r²SCAN+rVV10 predicts that glassy Si<sub>33</sub>Ge<sub>32</sub>Te<sub>35</sub> (remark: a learned potential made the glass) has a phonon entropy at room temperature of 4.29 k_B per atom and a zero-point energy of 35.0 meV per atom.
r²SCAN, harmonic gives Zr<sub>3</sub>In<sub>2</sub>Te<sub>6</sub> (C2/m, monoclinic) (element: In) an upper bound over lower bound of the lowest forbidden phonon frequency range (DFT-r2SCAN, 1 if there is none) of 1.08, a r2SCAN zero-point vibrational energy of 18.5 meV per atom, a r2SCAN vibrational entropy at 298 K of 519 J/(mol K), an average vibrational frequency of In (r2SCAN) of 53 1/cm and a mean force constant of In (r2SCAN) of 22 N/m.
PBEsol+DMFT gives LaNiO3 (Imma) a Sommerfeld parameter γ of 9.600 mJ/(mol K²). Experiment gives LaNiO3 (R-3c) a Sommerfeld coefficient of 11.7 mJ/(mol K²) (on a single crystal).
PBEsol+DMFT predicts that Ir<sub>5</sub>Nb (P2/m, monoclinic) has a Sommerfeld parameter γ of 8.982 mJ/(mol K²).
r²SCAN predicts that Al<sub>4</sub>C<sub>2</sub>SeS (I-4, tetragonal) has a vibrational entropy at 50 K of 4.8 J/(mol K), a vibrational entropy at 100 K of 27.2 J/(mol K), a vibrational entropy at 200 K of 87.2 J/(mol K), a vibrational entropy at 298 K of 140.0 J/(mol K), a vibrational entropy at 600 K of 257.6 J/(mol K) and a vibrational entropy at 1000 K of 354.4 J/(mol K).
r²SCAN+rVV10 predicts that SnIn<sub>4</sub>Se<sub>8</sub> (R3m, rhombohedral) has a constant-volume heat capacity (Cv, 50 K) of 130 J/(mol K), a constant-volume heat capacity (Cv, 100 K) of 239 J/(mol K), a constant-volume heat capacity (Cv, 200 K) of 298 J/(mol K), a constant-volume heat capacity (Cv, 298 K) of 312 J/(mol K), a constant-volume heat capacity (Cv, 600 K) of 321 J/(mol K) and a constant-volume heat capacity (Cv, 1000 K) of 324 J/(mol K).
r²SCAN gives Ca2Zn17 (R-3m) an E above hull of 14 meV per atom, a cohesive energy (E<sub>coh</sub>) of 1.74 eV per atom, a density of states at the Fermi energy of 0.31 per eV per atom, a γ<sub>bare</sub> of 14.1 mJ/(mol K²) and a volumetric mass density of 6.59 g/cm³.
PBEsol+DMFT gives CuCo<sub>2</sub>Hf<sub>4</sub> (R-3m, rhombohedral) (-2.4% uniaxial strain along [0001]) a Sommerfeld parameter γ of 19.383 mJ/(mol K²).
PBEsol+DMFT gives Al<sub>3</sub>CuTi<sub>2</sub> (R-3m, rhombohedral) (+1.5% biaxial strain in the (11-20) plane) a Sommerfeld parameter γ of 18.774 mJ/(mol K²).
r²SCAN predicts that SnNi<sub>12</sub>Sb<sub>3</sub> (P4/mmm, tetragonal) has an E above hull of 27 meV per atom, a cohesive energy (E<sub>coh</sub>) of 4.27 eV per atom, a density of states at the Fermi energy of 0.76 per eV per atom, a γ<sub>bare</sub> of 28.5 mJ/(mol K²), a volumetric mass density of 9.82 g/cm³ and a formation enthalpy with spin-orbit coupling of -0.100 eV per atom.
PBEsol+DMFT gives In2Ga2TiN5 (R3m) a Sommerfeld parameter γ of 21.63 mJ/(mol K²).
r²SCAN gives Zr2Ni2Sn (Cmmm) an E above hull of 70 meV per atom, a cohesive energy (E<sub>coh</sub>) of 5.35 eV per atom, a density of states at the Fermi energy of 0.54 per eV per atom, a γ<sub>bare</sub> of 6.35 mJ/(mol K²), a volumetric mass density of 7.92 g/cm³ and a formation enthalpy with spin-orbit coupling of -0.565 eV per atom.
r²SCAN gives Pt<sub>6</sub>Sc<sub>5</sub>Ca (Cmmm, orthorhombic) an E above hull of 27 meV per atom, a cohesive energy (E<sub>coh</sub>) of 5.93 eV per atom, a density of states at the Fermi energy of 0.50 per eV per atom, a γ<sub>bare</sub> of 14.3 mJ/(mol K²), a volumetric mass density of 10.93 g/cm³ and a formation enthalpy with spin-orbit coupling of -1.208 eV per atom.
r²SCAN gives Al<sub>2</sub>AuPd<sub>9</sub> (P4/mmm, tetragonal) an E above hull of 35 meV per atom, a cohesive energy (E<sub>coh</sub>) of 4.39 eV per atom, a density of states at the Fermi energy of 0.77 per eV per atom, a γ<sub>bare</sub> of 21.7 mJ/(mol K²), a volumetric mass density of 11.27 g/cm³ and a formation enthalpy with spin-orbit coupling of -0.433 eV per atom.
PBEsol+DMFT predicts that Al<sub>2</sub>MoW (Cmmm, orthorhombic) has a Sommerfeld parameter γ of 5.916 mJ/(mol K²).
PBEsol+DMFT gives Ti<sub>2</sub>CoS<sub>4</sub> (C2/m, monoclinic) (at 2 GPa) a Sommerfeld parameter γ of 22.638 mJ/(mol K²).
PBEsol+DMFT predicts that WMoC2 (Amm2) has a Sommerfeld parameter γ of 1.732 mJ/(mol K²).
r²SCAN predicts that GaZnCo<sub>2</sub> (P4/mmm, tetragonal) has an E above hull of 62 meV per atom, a cohesive energy (E<sub>coh</sub>) of 3.50 eV per atom, a density of states at the Fermi energy of 0.52 per eV per atom, a γ<sub>bare</sub> of 4.92 mJ/(mol K²) and a volumetric mass density of 8.91 g/cm³.
r²SCAN+U predicts that AmCu<sub>2</sub>Ba<sub>2</sub>TlO<sub>7</sub> (Pmm2, orthorhombic) has an E above hull of 30 meV per atom, a density of states at the Fermi energy of 0.11 per eV per atom, a γ<sub>bare</sub> of 3.2 mJ/(mol K²), a volumetric mass density of 8.35 g/cm³ and a formation enthalpy with spin-orbit coupling of -2.043 eV per atom.
r²SCAN+DMFT at 600 K with a fixed double counting gives Co2TiGe (Fm-3m) a magnetic-ion PDOS normalized to the total DOS at the poorer DMFT gap edge (0 when the gap is absent or determined by a wide band) of 0.00 % and an electronic heat capacity coefficient by DMFT of 24 mJ/(mol K²).
r²SCAN predicts that Y3Mg2Pd2 (Cmmm) has an E above hull of 60 meV per atom, a cohesive energy (E<sub>coh</sub>) of 3.96 eV per atom, a density of states at the Fermi energy of 0.58 per eV per atom, a γ<sub>bare</sub> of 9.59 mJ/(mol K²) and a volumetric mass density of 5.12 g/cm³.
r²SCAN gives hexalithium uranate (Li6UO6) (R-3m, rhombohedral) a constant-volume heat capacity (Cv, 50 K) of 20 J/(mol K), a constant-volume heat capacity (Cv, 100 K) of 69 J/(mol K), a constant-volume heat capacity (Cv, 200 K) of 176 J/(mol K), a constant-volume heat capacity (Cv, 298 K) of 237 J/(mol K), a constant-volume heat capacity (Cv, 600 K) of 298 J/(mol K) and a constant-volume heat capacity (Cv, 1000 K) of 315 J/(mol K).
r²SCAN predicts that ScAgBa<sub>2</sub>O<sub>4</sub> (P4/mmm, tetragonal) has a constant-volume heat capacity (Cv, 50 K) of 52.0 J/(mol K), a constant-volume heat capacity (Cv, 100 K) of 100.8 J/(mol K), a constant-volume heat capacity (Cv, 200 K) of 149.6 J/(mol K), a constant-volume heat capacity (Cv, 298 K) of 171.2 J/(mol K), a constant-volume heat capacity (Cv, 600 K) of 191.2 J/(mol K) and a constant-volume heat capacity (Cv, 1000 K) of 196.0 J/(mol K).
r²SCAN predicts that ZnAsF<sub>7</sub> (Imma, orthorhombic) has a vibrational entropy at 50 K of 29.7 J/(mol K), a vibrational entropy at 100 K of 74.7 J/(mol K), a vibrational entropy at 200 K of 153.9 J/(mol K), a vibrational entropy at 298 K of 218.7 J/(mol K), a vibrational entropy at 600 K of 355.5 J/(mol K) and a vibrational entropy at 1000 K of 465.3 J/(mol K).
PBEsol+DMFT predicts that VZr<sub>3</sub>C<sub>2</sub>N<sub>2</sub> (P-6m2, hexagonal) has a Sommerfeld parameter γ of 9.024 mJ/(mol K²).
r²SCAN+U gives Ho$_2$NiB$_4$O$_{10}$ (P2$_1$/c, no. 14) a vibrational entropy at 50 K of 8 J/(mol K), a vibrational entropy at 100 K of 41 J/(mol K), a vibrational entropy at 200 K of 122 J/(mol K), a vibrational entropy at 298 K of 207 J/(mol K), a vibrational entropy at 600 K of 422 J/(mol K) and a vibrational entropy at 1000 K of 615 J/(mol K).
r²SCAN+rVV10 predicts that ZnCuCaSr (R3m, rhombohedral) has an E above hull of 22 meV per atom, a cohesive energy (E<sub>coh</sub>) of 2.62 eV per atom, a density of states at the Fermi energy of 0.63 per eV per atom, a γ<sub>bare</sub> of 5.96 mJ/(mol K²) and a volumetric mass density of 3.59 g/cm³.
r²SCAN, harmonic gives magnesium nitride chloride (Mg2NCl) (R-3m, rhombohedral) an upper bound over lower bound of the lowest forbidden phonon frequency range (DFT-r2SCAN, 1 if there is none) of 1, a r2SCAN zero-point vibrational energy of 57.3 meV per atom and a r2SCAN vibrational entropy at 298 K of 82.8 J/(mol K).
r²SCAN gives Co<sub>6</sub>LaSi<sub>4</sub> (P-6m2, hexagonal) an E above hull of 44 meV per atom, a cohesive energy (E<sub>coh</sub>) of 5.07 eV per atom, a density of states at the Fermi energy of 0.39 per eV per atom, a γ<sub>bare</sub> of 10.1 mJ/(mol K²) and a volumetric mass density of 7.23 g/cm³.
r²SCAN predicts that Sn<sub>3</sub>Ni<sub>5</sub>Ca (Cmcm, orthorhombic) has an E above hull of 85 meV per atom, a cohesive energy (E<sub>coh</sub>) of 4.12 eV per atom, a density of states at the Fermi energy of 0.58 per eV per atom, a γ<sub>bare</sub> of 12.33 mJ/(mol K²), a volumetric mass density of 7.42 g/cm³ and a formation enthalpy with spin-orbit coupling of -0.216 eV per atom.
r²SCAN gives Bi<sub>2</sub>In<sub>8</sub>Au (C2/m, monoclinic) an E above hull of 79 meV per atom, a cohesive energy (E<sub>coh</sub>) of 2.51 eV per atom, a density of states at the Fermi energy of 0.41 per eV per atom, a γ<sub>bare</sub> of 10.7 mJ/(mol K²), a volumetric mass density of 8.06 g/cm³ and a formation enthalpy with spin-orbit coupling of -0.041 eV per atom.
r²SCAN+rVV10 predicts that In<sub>2</sub>CaSr<sub>2</sub>Sb<sub>4</sub> (C2/m, monoclinic) has an E above hull of 54 meV per atom, a cohesive energy (E<sub>coh</sub>) of 3.33 eV per atom, a density of states at the Fermi energy of 0.09 per eV per atom, a γ<sub>bare</sub> of 1.89 mJ/(mol K²), a volumetric mass density of 5.37 g/cm³ and a formation enthalpy with spin-orbit coupling of -0.825 eV per atom.